Simulation summary

CoIrRe₆ [P4/mmm] by DFT-PBEsol -> volume 13.9 Å³/atom
ZrNi4Cd [F-43m] by DFT-r2SCAN -> volume 13.3 Å³/atom
C₁₀H₁₀Cl₄N₂Pt [C2/m], at 2 GPa by rVV10 -> volume 10.7 Å³/atom; vs observed: C10H10Cl4N2Pt (C2/m) at ambient pressure: volume 11.74 Å³/atom (173 K, diffraction)
Ti₂SrO₅ [Cmcm] by DFT-r2SCAN -> volume 13.9 Å³/atom; vs observed: Ti2SrO5 (Cmm2): volume 24.65 Å³/atom (diffraction)
InScTe₃ [P3m1] by r²SCAN+rVV10 -> volume 33.3 Å³/atom
Na₂AsH [I4mm] by PET-OMAD-S (machine-learned potential) -> volume 21.5 Å³/atom
InAuZr₂ [P4/mmm] by DFT-r2SCAN -> volume 20.7 Å³/atom
RaSr2As2 [P-3m1] by r²SCAN+rVV10 -> volume 37.3 Å³/atom
SnSr₆SiO₂ [P4/mmm], 2 + 2 superlattice by N12 -> volume 25.4 Å³/atom
MoV₂O₈ [Cmm2], -1% biaxial strain in the (001) plane by CHGNet 0.3.0 (machine-learned potential) -> volume 13.6 Å³/atom; vs observed: unstrained MoV2O8 (Cmm2): volume 13.18 Å³/atom (diffraction)
CaPt4In6 [I-42m] by DFT-r2SCAN -> volume 22.2 Å³/atom
Au₃Cu₃Pd₂ [Immm] by DFT-r2SCAN -> volume 14.7 Å³/atom